Simulation summary

monoclinic gallium sesquiselenide
functional: HSE06 hybrid DFT
HSE06 Fermi surface complexity factor for electrons: 0.9
m_e* (HSE06, lightest direction): 0.16 m_e
largest principal electron effective mass (HSE06): 0.21 m_e
minimum vertical separation between the two lowest conduction bands near the CBM (HSE06): 0.48 eV
assured N_v*K* for electrons (HSE06): 0.9
assured electron DOS mass m_de calculated with the HSE06 hybrid functional: 0.18 m_e

Ho2ReC2 [Pnma]
functional: r2SCAN meta-GGA
volume: 16.2 Å³ per atom

InGaN2 [R3m]
functional: HSE06 hybrid DFT
calculated min. direct gap: 1.255 eV
lab value: In0.5Ga0.5N (alloy, wurtzite, P63mc): band gap = 1.75 eV (film, 295 K, optical absorption)

ZrCoZn4 [Pmma]
functional: r2SCAN meta-GGA
closest Co–Zn contact distance: 2.32 Å
closest Zr–Co contact distance: 2.42 Å
nearest-neighbour Zn–Zn distance: 2.54 Å

Ag3Sn5P6 [I-43m], temperature: 600, bands: hse06, carriers: holes, doping: 19
functional: strained cells' levels (r²SCAN, without spin-orbit coupling)
valence-band deformation potential: 2.8 eV

Sc4PdAl [F-43m]
functional: r2SCAN meta-GGA
interstitial electron count per f.u.: 0.24

copper germanium selenide [Cc]
functional: r2SCAN meta-GGA
volume: 21.6 Å³ per atom
lab value: volume = 21.48 Å³/atom (293 K, diffraction)

Hf2MoNi [P4/mmm], on the lattice of Hf2MoPd
functional: MACE-MPA-0 (machine-learned potential)
lowest Γ-point phonon frequency excluding acoustic modes (imaginary reported as negative): 69.55 cm^-1

2H-tantalum disulphide [P63/mmc]
functional: rev-vdW-DF2
volume: 19.6 Å³ per atom
lab value: volume = 19.18 Å³/atom (diffraction)

YAgO2 [P63/mmc]
functional: r2SCAN meta-GGA
bulk modulus K: 116 GPa

FeRh3Al4 [P4/mmm], (103) surface
functional: r2SCAN meta-GGA
E_surf: 2.18 J m⁻²

Ca2CuGa3 [Pmm2]
functional: r2SCAN meta-GGA
Ca 3d projected DOS at the Fermi level (states/eV per Ca atom): 0.34
Cu 3d projected DOS at the Fermi level (states/eV per Cu atom): 0.10
Ga 4s projected DOS at the Fermi level (states/eV per Ga atom): 0.021
Ga 4p projected DOS at the Fermi level (states/eV per Ga atom): 0.47

CeUCl6 [P-6]
functional: HSE06 hybrid DFT
size of the largest magnetic moment inside any uranium atomic sphere: 2.77 μ_B
size of the largest magnetic moment inside any cerium atomic sphere: 0.98 μ_B

Mg2STe [P3m1], (0001) in-plane biaxial strain of +2.25%
functional: DFT (PBEsol)
strain energy E_s: 5.732 meV per atom
average of the two in-plane principal stresses (tension taken as positive): 1.444 GPa

Zr7In3 [C2/m]
functional: r2SCAN meta-GGA
elastic constant C44: 62.0 GPa
elastic constant C55: 27.0 GPa
elastic constant C66: 60.0 GPa
elastic constant C15: 15.0 GPa
elastic constant C25: -2.3 GPa
elastic constant C35: -12.9 GPa

HgZn3S3Te [R3m]
functional: DFT-LDA
remark: doubtful: it includes the strain energy of another functional's geometry
formation energy per atom: -0.53 eV atom⁻¹

KNaPbS2 [C2/m]
functional: r²SCAN+rVV10
formation energy relative to the convex hull: 110 meV per atom
crystal binding energy relative to isolated atoms: 3.23 eV atom⁻¹
ρ_calc: 3.69 g cm⁻³
E_form (SOC): -0.928 eV atom⁻¹

Ti3O [P312], (0001) surface, 3 Ti termination above 3 Ti
functional: r2SCAN meta-GGA
work function: 4.57 eV

hexagonal titanium diboride, B and Ti on each other's sites, charge: 0
functional: r2SCAN meta-GGA
formation energy of a close antisite pair: 12.18 eV

La16ReO16Se3S8 [Cm]
functional: r2SCAN meta-GGA
volume: 20.8 Å³ per atom

TaPtTe5 [Cmcm]
functional: r²SCAN+rVV10
small-sphere absorption in water over the 400–700 nm range: 14 μm²/μm³
small-sphere absorption in water over the 700–1350 nm range: 5.5 μm²/μm³

NH4Sb(PO4)F·H2O [P-1]
functional: r²SCAN+rVV10
formation energy relative to the convex hull: 0.0 meV per atom
crystal binding energy relative to isolated atoms: 4.13 eV atom⁻¹
ρ_calc: 2.99 g cm⁻³
E_form (SOC): -1.440 eV atom⁻¹

Y2AuGe [P21/m]
functional: r2SCAN meta-GGA
Fermi-level density of states g(E_F) in the presence of SOC: 0.67 per eV per atom

MnHfSb2O8 [Cmmm]
functional: r²SCAN+U
net magnetic moment μ: 0.00 μB per atom